DFT results

nickel germanide Ni$_{5}$Ge [C2/m], (100) surface plane, 7.4 Å film / PBEsol+DMFT / γ 49.740 mJ/(mol K²)
CaMg$_{4}$In$_{2}$ intermetallic [P4$_{2}$/mnm] / r2SCAN / convex hull distance ΔE$_{hull}$ 22 meV atom⁻¹ / cohesive energy (E$_{coh}$) 2.19 eV atom⁻¹ / DOS at E$_{F}$ 0.38 per eV per atom / bare electronic specific heat coefficient γ 6.37 mJ/(mol K²) / density 3.46 g/cc
iron chromium sulfide Fe$_{3}$Cr$_{12}$S$_{20}$ [P-1] / r2SCAN / convex hull distance ΔE$_{hull}$ 19 meV atom⁻¹ / cohesive energy (E$_{coh}$) 4.23 eV atom⁻¹ / DOS at E$_{F}$ 0.21 per eV per atom / bare electronic specific heat coefficient γ 17.1 mJ/(mol K²) / density 4.01 g/cc
BaPd4Si4 [I4/m] / r2SCAN / convex hull distance ΔE$_{hull}$ 0.0 meV atom⁻¹ / cohesive energy (E$_{coh}$) 4.78 eV atom⁻¹ / DOS at E$_{F}$ 0.17 per eV per atom / bare electronic specific heat coefficient γ 3.51 mJ/(mol K²) / density 6.81 g/cc
Ni$_{7}$Ag$_{4}$ intermetallic [C2/m] / PBEsol+DMFT / γ 184.6 mJ/(mol K²)
TaCr3Pt12 [P4/mmm] / r2SCAN / convex hull distance ΔE$_{hull}$ 10 meV atom⁻¹ / cohesive energy (E$_{coh}$) 5.86 eV atom⁻¹ / DOS at E$_{F}$ 1.05 per eV per atom / bare electronic specific heat coefficient γ 39.4 mJ/(mol K²) / density 18.47 g/cc / ΔE$_{f}$ with SOC -0.436 eV atom⁻¹
Y$_{2}$Sr$_{2}$Si$_{2}$O [I4/mmm] / r2SCAN / convex hull distance ΔE$_{hull}$ 0.0 meV atom⁻¹ / cohesive energy (E$_{coh}$) 4.86 eV atom⁻¹ / DOS at E$_{F}$ 0.09 per eV per atom / bare electronic specific heat coefficient γ 1.40 mJ/(mol K²) / density 3.98 g/cc
potassium sodium tungsten oxide KNa$_{3}$WO$_{5}$ [C2/m] / r2SCAN, harmonic, at constant volume / lattice specific heat at 298 K in the harmonic approximation (r2SCAN) 201 J/(mol K)
niobium manganese silicide NbMnSi [P-62m] / r2SCAN / vibrational entropy at 50 K 2.7 J/(mol K) / vibrational entropy at 100 K 15.9 J/(mol K) / vibrational entropy at 200 K 46.8 J/(mol K) / vibrational entropy at 298 K 71.4 J/(mol K) / vibrational entropy at 600 K 120.0 J/(mol K) / vibrational entropy at 1000 K 157.2 J/(mol K)
Ce6Pt11In14 [C2/m] / r2SCAN / convex hull distance ΔE$_{hull}$ 40 meV atom⁻¹ / cohesive energy (E$_{coh}$) 4.71 eV atom⁻¹ / DOS at E$_{F}$ 0.60 per eV per atom / bare electronic specific heat coefficient γ 43.7 mJ/(mol K²) / density 11.33 g/cc / ΔE$_{f}$ with SOC -0.823 eV atom⁻¹
Sc$_{2}$TiGa intermetallic [P4/mmm] / PBEsol+DMFT / γ 11.064 mJ/(mol K²)
Au$_{2}$BaSiTe$_{4}$ [I-42m] / r2SCAN+rVV10 / convex hull distance ΔE$_{hull}$ 115 meV atom⁻¹ / cohesive energy (E$_{coh}$) 3.59 eV atom⁻¹ / DOS at E$_{F}$ 0.05 per eV per atom / bare electronic specific heat coefficient γ 1.04 mJ/(mol K²) / density 7.19 g/cc / ΔE$_{f}$ with SOC -0.484 eV atom⁻¹
lanthanum iridium germanide LaIr$_{2}$Ge [I4$_{1}$/amd] / r2SCAN / convex hull distance ΔE$_{hull}$ 0.0 meV atom⁻¹ / cohesive energy (E$_{coh}$) 6.39 eV atom⁻¹ / DOS at E$_{F}$ 0.30 per eV per atom / bare electronic specific heat coefficient γ 2.80 mJ/(mol K²) / density 12.49 g/cc / ΔE$_{f}$ with SOC -0.853 eV atom⁻¹
ZnPt12O16 [Fm-3] / r2SCAN / convex hull distance ΔE$_{hull}$ 0.0 meV atom⁻¹ / cohesive energy (E$_{coh}$) 4.61 eV atom⁻¹ / DOS at E$_{F}$ 0.50 per eV per atom / bare electronic specific heat coefficient γ 34.2 mJ/(mol K²) / density 12.39 g/cc / ΔE$_{f}$ with SOC -0.654 eV atom⁻¹
Zr3ZnGa3 [C2/m] / r2SCAN / convex hull distance ΔE$_{hull}$ 12 meV atom⁻¹ / cohesive energy (E$_{coh}$) 4.51 eV atom⁻¹ / DOS at E$_{F}$ 0.44 per eV per atom / bare electronic specific heat coefficient γ 7.35 mJ/(mol K²) / density 7.10 g/cc
RuB (ruthenium monoboride) [Immm] / PBEsol / softest optical mode frequency at q = 0 (negative if unstable) 205.3 1/cm / mean coefficient of linear thermal expansion at T = 300 K 5.244 ×10⁻⁶ K⁻¹ / macroscopic Grüneisen parameter at 300 K 1.596 / C$_{p}$ at 300 K 37.30 J/(mol K) / entropy (298.15 K) 33.54 J/(mol K)
amorphous Ge$_{12}$Sb$_{11}$Te$_{72}$Se$_{5}$ (at.%) / r2SCAN+rVV10 (remark: a learned potential made the glass) / vibrational entropy at 300 K 5.95 k_B per atom / zero-point vibrational energy (ZPVE) 18.1 meV atom⁻¹
Sc$_{2}$NbZn intermetallic [P4/mmm] / PBEsol+DMFT / γ 9.760 mJ/(mol K²)
SrPdWO6 [P312] / r2SCAN / vibrational entropy at 50 K 18.0 J/(mol K) / vibrational entropy at 100 K 54.0 J/(mol K) / vibrational entropy at 200 K 125.1 J/(mol K) / vibrational entropy at 298 K 186.3 J/(mol K) / vibrational entropy at 600 K 319.5 J/(mol K) / vibrational entropy at 1000 K 428.4 J/(mol K)
zirconium titanium vanadium nitride ZrTiVN$_{4}$ [Cmc2$_{1}$] / PBEsol+DMFT / γ 5.789 mJ/(mol K²)
Hf$_{6}$VCrMn$_{8}$ intermetallic [I4/mmm] / PBEsol+DMFT / γ 46.40 mJ/(mol K²)
MoPt$_{3}$ intermetallic [Pmmn] / r2SCAN / convex hull distance ΔE$_{hull}$ 18 meV atom⁻¹ / cohesive energy (E$_{coh}$) 5.97 eV atom⁻¹ / DOS at E$_{F}$ 0.71 per eV per atom / bare electronic specific heat coefficient γ 6.68 mJ/(mol K²) / density 18.61 g/cc / ΔE$_{f}$ with SOC -0.287 eV atom⁻¹
Cu$_{3}$BrCl$_{3}$ [P6$_{3}$/m] / r2SCAN+U+rVV10 / convex hull distance ΔE$_{hull}$ 51 meV atom⁻¹ / DOS at E$_{F}$ 0.73 per eV per atom / bare electronic specific heat coefficient γ 11.97 mJ/(mol K²) / density 3.68 g/cc
NbSe$_{2}$ (niobium diselenide) [R-3m] / r2SCAN+rVV10 / convex hull distance ΔE$_{hull}$ 55 meV atom⁻¹ / cohesive energy (E$_{coh}$) 5.01 eV atom⁻¹ / DOS at E$_{F}$ 0.64 per eV per atom / bare electronic specific heat coefficient γ 4.50 mJ/(mol K²) / density 6.16 g/cc [expt.: NbSe2 (P63/mmc): Sommerfeld coefficient = 19.08 mJ/(mol K²) (from 0.6 to 10 K, by relaxation calorimetry, on a single crystal), density = 6.25 g/cm³]